Calculated properties

Calculations on a H interstitial (H$_{i}$) in yttrium silver telluride (YAgTe$_{2}$) in No. 62 with the study of a defect (r2SCAN, against HSE06's band edges) yield an E$_{form}$ (mid-gap Fermi level, growth conditions favoring the defect) of 1.72 eV and an E$_{f}$(H_i⁺) at the VBM referenced to H$_{2}$(g) of 1.05 eV.

With r2SCAN, we obtain for beryllium aluminum boride (Be$_{2}$AlB$_{2}$) in No. 139 a flat-surface solar absorptance of 31 %, a plasmonic quality factor −ε$_{1}$/ε$_{2}$ at 555 nm of 0.00, a reflectivity at 555 nm of 42 %, a visible light transmittance of a film 10 nm thick of 41 %, a difference in %R between polarizations (λ = 555 nm) of 20 points and a plasma frequency anisotropy ω$_{p}$,mid/ω$_{p}$,max along the principal axes of 1.

Calculations on lanthanum nickel zinc germanide (LaNiZnGe$_{2}$) in No. 107 with r2SCAN yield a theoretical density of 7.33 g/cc, an E$_{coh}$ of 4.17 eV atom⁻¹ and a density of states at the Fermi level of 0.319 per eV per atom.

Calculations on sodium niobium sulfide (Na$_{3}$NbS$_{4}$) in No. 217 with r2SCAN+D3 yield a magnetic moment of 0.00 μ_B/atom.

With r2SCAN, we obtain for lanthanum nickel phosphide (LaNi$_{6}$P$_{2}$) in No. 63 a theoretical density of 7.49 g/cc, an energy above the lowest-energy combination of other phases of 105 meV/atom, an E$_{coh}$ of 4.83 eV atom⁻¹ and a density of states at the Fermi level of 0.67 per eV per atom.

With r2SCAN+rVV10, we obtain for Cu2ZnGeTe4 in I-42m a theoretical density of 6.01 g/cc, an energy above the lowest-energy combination of other phases of 14 meV/atom and an E$_{coh}$ of 3.21 eV atom⁻¹. Experiment gives it a density of 6.067 g/cm³ (stannite, 300 K, X-ray).

With PBE, we obtain for YBS$_{3}$ in No. 33 a theoretical density of 3.35 g/cc, an energy above the lowest-energy combination of other phases of 50 meV/atom and an E$_{coh}$ of 5.15 eV atom⁻¹.

Calculations on Cu$_{2}$AsPS$_{2}$ in No. 20 with HSE06 yield a theoretical energy band gap of 1.39 eV.

With VASP (PBE, k-mesh), we obtain for 3C-SiC:OV⁰ [cap: 3 × Ge, strain (%): (+0.3, +0.3, −2)] a ZPL energy of 0.9804 eV.

Calculations on lithium copper germanide (LiCuGe) in No. 63 with r2SCAN yield an energy above the lowest-energy combination of other phases of 20 meV/atom and a density of states at the Fermi level of 0.24 per eV per atom.

With r2SCAN+rVV10, we obtain for LiPbIO6 in P312 an enthalpy of formation of -0.84 eV atom⁻¹.

Calculations on calcium iron silicide (CaFeSi) in No. 129 with PBE yield an enthalpy of formation of -0.41 eV atom⁻¹.

With WC, we obtain for rock-salt strontium telluride in No. 225 (at 0.5 GPa) a CBM effective mass of 0.33 m₀.

With r2SCAN, we obtain for thallium chromium vanadium sulfide (TlCr$_{4}$VS$_{8}$) in No. 12 an atomic volume of 18.6 A^3/atom.

With r2SCAN, we obtain for CaZn$_{12}$ intermetallic in No. 139 a modulus of elasticity in shear of 44.3 GPa and an elastic modulus of 112 GPa.

With PBEsol, we obtain for Mo2AsP in P-6m2 (on the lattice of Ta2AsP) a ⟨d$_{NN}$⟩ of 2.532 Å and an average Mo-site bond length (6 nearest neighbors) of 2.561 Å.

Calculations on Rb4KF5 in I4/m with r2SCAN yield a magnetic moment of 0.00 μ_B/atom.

Calculations on distrontium cerate (Sr$_{2}$CeO$_{4}$) in No. 55 with r2SCAN yield a largest eigenvalue of κ$_{lat}$ (r2SCAN, phonon BTE, T = 300 K) of 8.10 W/m-K, a κ-weighted median phonon MFP (r2SCAN, BTE, 300 K) of 35.1 nm, a mean κ$_{lat}$ at 300 K with no phonon–isotope scattering (r2SCAN phonon BTE) of 6.29 W/m-K and a Γ$_{4ph}$/Γ$_{total}$ of heat-carrying phonons at 300 K (r2SCAN, BTE) of 6 %.

With r2SCAN+rVV10, we obtain for hafnium titanium fluoride (HfTiF$_{6}$) in No. 148 a theoretical density of 4.90 g/cc and an E$_{coh}$ of 5.84 eV atom⁻¹.

With an optimally tuned hybrid with spin-orbit coupling, we obtain for cesium lead oxide (Cs$_{2}$Pb$_{2}$O$_{3}$) in No. 166 a theoretical energy band gap of 1.93 eV.

Calculations on gold zinc arsenide (AuZnAs) in No. 216 with PBEsol yield a lowest Γ-point phonon frequency excluding acoustic modes (imaginary reported as negative) of 71.60 cm^-1.

With PBEsol, we obtain for Ge$_{3}$Si in No. 156 ([1$\bar{1}$00], [0001] shear strain component = +1.8%) a lowest Γ-point phonon frequency excluding acoustic modes (imaginary reported as negative) of 56.75 cm^-1.

With HSE06, we obtain for cerium(IV) germanate (CeGeO$_{4}$) in No. 141 a theoretical energy band gap of 3.33 eV.

Calculations on rhombohedral perovskite lanthanum aluminate (at 3 GPa) with HSE06@PBE yield a theoretical energy band gap of 5.89 eV. Experiment gives LaAlO3 (perovskite, R-3c) at ambient pressure a band gap of 5.6 eV.

Calculations on potassium cobalt hydride (K$_{2}$CoH$_{7}$) in No. 111 with r2SCAN yield a theoretical density of 1.74 g/cc, an energy above the lowest-energy combination of other phases of 48 meV/atom and an E$_{coh}$ of 2.45 eV atom⁻¹.

Calculations on thallium yttrium chloride (TlYCl$_{4}$) in No. 13 with r2SCAN+rVV10 yield a magnetic moment of 0.00 μ_B/atom.

With RPBE, we obtain for Nb$_{3}$Mo intermetallic in No. 225 a mean density of states in a window of roughly ±0.4 eV centred on E$_{F}$ of 0.997 states/eV per atom.

Calculations on rhenium aluminum silicide (ReAlSi) in No. 129 with r2SCAN yield a magnetic moment of 0.00 μ_B/atom.

With HSE06, we obtain for Y2Te2S in Immm a theoretical energy band gap of 0.62 eV.

With non-SCC DFTB (tight binding), we obtain for w-boron nitride (under uniaxial strain of -1% in the [0001] direction) an atomic volume of 6.3 A^3/atom. As measured, unstrained BN (F-43m) has a volume of 5.91 Å³/atom (diffraction).

With anisotropic Eliashberg theory in r2SCAN, we obtain for NaPt2H6 in P4/mmm an anisotropic Eliashberg T$_{c}$ (r2SCAN) of 0.2 K.

With r2SCAN, we obtain for BeWO4 in F-43m an enthalpy of formation of -2.49 eV atom⁻¹.